First-principles data

Compound  Symmetry  System  Method  V/N [A^3/atom]  lab value
Sc₁₂Co₆Te  No. 204  -  r2SCAN meta-GGA  19  -
TlMgSbBr₆  No. 163  -  SCAN+rVV10  34  -
TbMnO₃  No. 62  -  AM05  11  volume = 11.49 Å³/atom (diffraction)
TaAsP  No. 13  uniaxial [010] strain of -1.6%  PET-MAD-S 1.6 (machine-learned potential)  17  -